First-principles data

Within r2SCAN+rVV10, Y4Se3S [I4/mmm] is found to have a volume per atom of 23.0 A^3/atom.

Nb3Au2 [I4/mmm] was studied in DFT (PBEsol), where its volume per atom equals 17.2 A^3/atom. In experiments on it, the volume is 17.34 Å³/atom (diffraction).

CaNi5Ge2 [Immm, orthorhombic] was studied in DFT (r2SCAN), where its volume per atom equals 13.9 A^3/atom.

VNO2F6 [Cmmm] was studied in rVV10, where its volume per atom equals 12.5 A^3/atom.

BaGdCl5 [C2/c] was studied in DFT (r2SCAN), where its volume per atom equals 26.2 A^3/atom.

Co3AgAl4 [P4/mmm, tetragonal] (under 6 GPa) was studied in hybrid DFT (HSE06), where its volume per atom equals 12.0 A^3/atom.

Within DFT (PBEsol), Ti2Fe2Rh2GaAl [P-4m2, tetragonal] is found to have a volume per atom of 12.8 A^3/atom.

2H-gold (+0.5% [11-20] uniaxial strain) was studied in r2SCAN+D3(BJ), where its volume per atom equals 17.3 A^3/atom. In experiments on unstrained Au (P63/mmc), the volume is 17.77 Å³/atom (diffraction).

Within r2SCAN+rVV10, Rb2PaI8 [C2/m, monoclinic] is found to have a volume per atom of 51.7 A^3/atom.

CoMnBO5 [P2_1/c, monoclinic] was studied in DFT (r2SCAN), where its volume per atom equals 8.4 A^3/atom.

KLa2CuS4 [Cmcm, orthorhombic] was studied in r2SCAN+rVV10, where its volume per atom equals 25.5 A^3/atom.

SnSbAs [Imm2, orthorhombic] was studied in r2SCAN+rVV10, where its volume per atom equals 26.3 A^3/atom.

body-centered cubic argon was studied in r2SCAN+D3(BJ), where its volume per atom equals 38.1 A^3/atom.

C7H7FN2S [P-1, triclinic] (under 2 GPa) was studied in rVV10, where its volume per atom equals 9.2 A^3/atom.

CsAsSe3 [P2_1, monoclinic] was studied in r2SCAN+rVV10, where its volume per atom equals 33.2 A^3/atom.

BaNiCl6 [R-3m, rhombohedral] (under 4 GPa) was studied in PET-OMAD-S (machine-learned potential), where its volume per atom equals 21.0 A^3/atom.

Ru3CoNiAl5 [P4mm, tetragonal] (under 12 GPa) was studied in DFT (PBEsol), where its volume per atom equals 11.9 A^3/atom.

Cd2SSe [I4_1/amd, tetragonal] was studied in CHGNet 0.3.0 (machine-learned potential), where its volume per atom equals 22.4 A^3/atom.

double perovskite Ba2MgMoO6 was studied in DFT (PBEsol), where its volume per atom equals 13.1 A^3/atom.

LiCuIn2Te4 [I-42m, tetragonal] was studied in DFT (PBEsol), where its volume per atom equals 30.8 A^3/atom.

Within DFT (r2SCAN), Li2CaNpF8 [C2, monoclinic] is found to have a volume per atom of 12.3 A^3/atom.

Within r2SCAN+rVV10, Mg2Ga2Te2S3 [P-3m1, trigonal] is found to have a volume per atom of 23.9 A^3/atom.

Within r2SCAN+rVV10, PbCdSn2Se4 [C2/m, monoclinic] (biaxially strained by -1.5% in the (010) plane) is found to have a volume per atom of 26.0 A^3/atom.

Ba4BiInO8 [Cmmm, orthorhombic] was studied in DFT (r2SCAN), where its volume per atom equals 17.3 A^3/atom.